Calculated properties

Y$_{6}$SiS$_{4}$ [Cmcm, #63] was studied in r²SCAN, where its energy above the hull (EAH) equals 27 meV atom⁻¹, its E$_{coh}$ equals 5.58 eV per atom, its density of states at the Fermi energy equals 0.56 per eV per atom, its γ$_{bare}$ equals 14.5 mJ/(mol K²) and its calculated density equals 4.59 g/cc. Within r2SCAN+U, Ba$_{3}$ScTi$_{2}$O$_{8}$ [P$\bar{3}$m1, #164] is found to have an energy above the hull (EAH) of 95 meV atom⁻¹, a density of states at the Fermi energy of 0.23 per eV per atom, a γ$_{bare}$ of 7.7 mJ/(mol K²) and a calculated density of 5.08 g/cc. Within r²SCAN, Y$_{4}$RuAl [C2/c, #15] is found to have an energy above the hull (EAH) of 53 meV atom⁻¹, an E$_{coh}$ of 4.70 eV per atom, a density of states at the Fermi energy of 0.89 per eV per atom, a γ$_{bare}$ of 12.54 mJ/(mol K²) and a calculated density of 4.98 g/cc. Sc$_{2}$Ni$_{2}$Ag [P4/mbm, #127] was studied in r²SCAN, where its energy above the hull (EAH) equals 38 meV atom⁻¹, its E$_{coh}$ equals 4.43 eV per atom, its density of states at the Fermi energy equals 0.74 per eV per atom, its γ$_{bare}$ equals 8.70 mJ/(mol K²) and its calculated density equals 6.45 g/cc. Sr6Pd3Au [P21/m] was studied in r²SCAN, where its energy above the hull (EAH) equals 55 meV atom⁻¹, its E$_{coh}$ equals 3.17 eV per atom, its density of states at the Fermi energy equals 0.47 per eV per atom, its γ$_{bare}$ equals 11.0 mJ/(mol K²), its calculated density equals 5.08 g/cc and its formation enthalpy with spin-orbit coupling equals -0.517 eV per atom. Rh$_{2}$IrPd [R$\bar{3}$m, #166] was studied in r²SCAN, where its energy above the hull (EAH) equals 39 meV atom⁻¹, its E$_{coh}$ equals 5.51 eV per atom, its density of states at the Fermi energy equals 1.22 per eV per atom, its γ$_{bare}$ equals 11.52 mJ/(mol K²), its calculated density equals 14.82 g/cc and its formation enthalpy with spin-orbit coupling equals 0.013 eV per atom. Within r²SCAN, Mg$_{3}$Au$_{4}$Zn [P4/mmm, #123] is found to have an energy above the hull (EAH) of 4 meV atom⁻¹, an E$_{coh}$ of 3.05 eV per atom, a density of states at the Fermi energy of 0.25 per eV per atom, a γ$_{bare}$ of 4.72 mJ/(mol K²), a calculated density of 11.31 g/cc and a formation enthalpy with spin-orbit coupling of -0.522 eV per atom. Within r²SCAN, Th7Fe3 [P63mc] is found to have an energy above the hull (EAH) of 73 meV atom⁻¹, an E$_{coh}$ of 5.48 eV per atom, a density of states at the Fermi energy of 1.03 per eV per atom, a γ$_{bare}$ of 24.2 mJ/(mol K²), a calculated density of 11.77 g/cc and a formation enthalpy with spin-orbit coupling of 0.061 eV per atom. In the lab, it shows a Sommerfeld coefficient of 52.7 mJ/(mol K²) (by heat capacity, on a polycrystal). HgTlPbAs [P3m1] was studied in r2SCAN+rVV10, where its energy above the hull (EAH) equals 103 meV atom⁻¹, its E$_{coh}$ equals 2.27 eV per atom, its density of states at the Fermi energy equals 0.37 per eV per atom, its γ$_{bare}$ equals 3.52 mJ/(mol K²), its calculated density equals 8.94 g/cc and its formation enthalpy with spin-orbit coupling equals 0.081 eV per atom. TbCrB4 [Pbam] was studied in r²SCAN, where its energy above the hull (EAH) equals 0.0 meV atom⁻¹, its density of states at the Fermi energy equals 0.04 per eV per atom, its γ$_{bare}$ equals 0.60 mJ/(mol K²), its calculated density equals 7.11 g/cc and its net magnetic moment excluding 4f moments equals 0.00 μB per formula unit. Within r²SCAN, Pd$_{2}$AgAl$_{3}$ [P4/mmm, #123] is found to have an energy above the hull (EAH) of 62 meV atom⁻¹, an E$_{coh}$ of 4.25 eV per atom, a density of states at the Fermi energy of 0.24 per eV per atom, a γ$_{bare}$ of 3.42 mJ/(mol K²) and a calculated density of 7.51 g/cc. Mg$_{2}$NiIn$_{2}$ [Ibam, #72] was studied in r²SCAN, where its energy above the hull (EAH) equals 53 meV atom⁻¹, its E$_{coh}$ equals 2.71 eV per atom, its density of states at the Fermi energy equals 0.49 per eV per atom, its γ$_{bare}$ equals 5.75 mJ/(mol K²) and its calculated density equals 5.52 g/cc. NbCrFe [Imma, #74] was studied in r²SCAN, where its energy above the hull (EAH) equals 108 meV atom⁻¹, its E$_{coh}$ equals 4.77 eV per atom, its density of states at the Fermi energy equals 0.89 per eV per atom, its γ$_{bare}$ equals 6.30 mJ/(mol K²) and its calculated density equals 8.12 g/cc. Y$_{3}$ZnGa$_{12}$ [P4/mmm, #123] was studied in r²SCAN, where its energy above the hull (EAH) equals 95 meV atom⁻¹, its E$_{coh}$ equals 3.35 eV per atom, its density of states at the Fermi energy equals 0.30 per eV per atom, its γ$_{bare}$ equals 11.2 mJ/(mol K²) and its calculated density equals 6.50 g/cc. Hf$_{4}$AuAlC$_{2}$ [P$\bar{6}$m2, #187] was studied in r²SCAN, where its energy above the hull (EAH) equals 65 meV atom⁻¹, its E$_{coh}$ equals 6.73 eV per atom, its density of states at the Fermi energy equals 0.59 per eV per atom, its γ$_{bare}$ equals 11.20 mJ/(mol K²), its calculated density equals 12.14 g/cc and its formation enthalpy with spin-orbit coupling equals -0.780 eV per atom. Hf$_{5}$PdSn$_{3}$ [P6$_{3}$/mcm, #193] was studied in r²SCAN, where its energy above the hull (EAH) equals 42 meV atom⁻¹, its E$_{coh}$ equals 5.56 eV per atom, its density of states at the Fermi energy equals 0.63 per eV per atom, its γ$_{bare}$ equals 13.41 mJ/(mol K²), its calculated density equals 12.03 g/cc and its formation enthalpy with spin-orbit coupling equals -0.485 eV per atom. Within r2SCAN+rVV10, BaPtSb$_{2}$ [Cmcm, #63] is found to have an energy above the hull (EAH) of 0.0 meV atom⁻¹, an E$_{coh}$ of 4.43 eV per atom, a density of states at the Fermi energy of 0.32 per eV per atom, a γ$_{bare}$ of 3.04 mJ/(mol K²), a calculated density of 8.59 g/cc and a formation enthalpy with spin-orbit coupling of -0.931 eV per atom. Within r2SCAN+U+rVV10, AgMn5I12 [C2/m] is found to have an energy above the hull (EAH) of 14 meV atom⁻¹, a density of states at the Fermi energy of 0.31 per eV per atom, a γ$_{bare}$ of 13.0 mJ/(mol K²), a calculated density of 5.21 g/cc and a formation enthalpy with spin-orbit coupling of -0.708 eV per atom. Y$_{2}$Pd$_{3}$PtGe$_{4}$ [P$\bar{4}$m2, #115] was studied in r²SCAN, where its energy above the hull (EAH) equals 47 meV atom⁻¹, its E$_{coh}$ equals 5.00 eV per atom, its density of states at the Fermi energy equals 0.50 per eV per atom, its γ$_{bare}$ equals 11.8 mJ/(mol K²), its calculated density equals 8.90 g/cc and its formation enthalpy with spin-orbit coupling equals -0.821 eV per atom. K$_{3}$PaZr$_{2}$Te$_{6}$ [C2/m, #12] was studied in r2SCAN+rVV10, where its energy above the hull (EAH) equals 42 meV atom⁻¹, its E$_{coh}$ equals 4.22 eV per atom, its density of states at the Fermi energy equals 0.17 per eV per atom, its γ$_{bare}$ equals 4.8 mJ/(mol K²), its calculated density equals 5.52 g/cc and its formation enthalpy with spin-orbit coupling equals -1.162 eV per atom. Zr$_{2}$Mn$_{3}$Ga [P6$_{3}$/mmc, #194] was studied in r²SCAN, where its energy above the hull (EAH) equals 5 meV atom⁻¹, its E$_{coh}$ equals 4.31 eV per atom, its density of states at the Fermi energy equals 0.75 per eV per atom, its γ$_{bare}$ equals 10.68 mJ/(mol K²) and its calculated density equals 6.79 g/cc. In$_{2}$Sn$_{5}$ [Immm, #71] was studied in r²SCAN, where its energy above the hull (EAH) equals 153 meV atom⁻¹, its E$_{coh}$ equals 2.86 eV per atom, its density of states at the Fermi energy equals 0.48 per eV per atom, its γ$_{bare}$ equals 7.91 mJ/(mol K²), its calculated density equals 7.07 g/cc and its formation enthalpy with spin-orbit coupling equals 0.156 eV per atom. Within r²SCAN, CrNi$_{2}$Pd$_{6}$ [C2/m, #12] is found to have an energy above the hull (EAH) of 52 meV atom⁻¹, an E$_{coh}$ of 4.18 eV per atom, a density of states at the Fermi energy of 0.92 per eV per atom, a γ$_{bare}$ of 19.62 mJ/(mol K²) and a calculated density of 10.6 g/cc. V$_{4}$ZnAlC$_{2}$ [P$\bar{6}$m2, #187] was studied in r²SCAN, where its energy above the hull (EAH) equals 12 meV atom⁻¹, its E$_{coh}$ equals 5.38 eV per atom, its density of states at the Fermi energy equals 0.63 per eV per atom, its γ$_{bare}$ equals 11.92 mJ/(mol K²) and its calculated density equals 5.61 g/cc.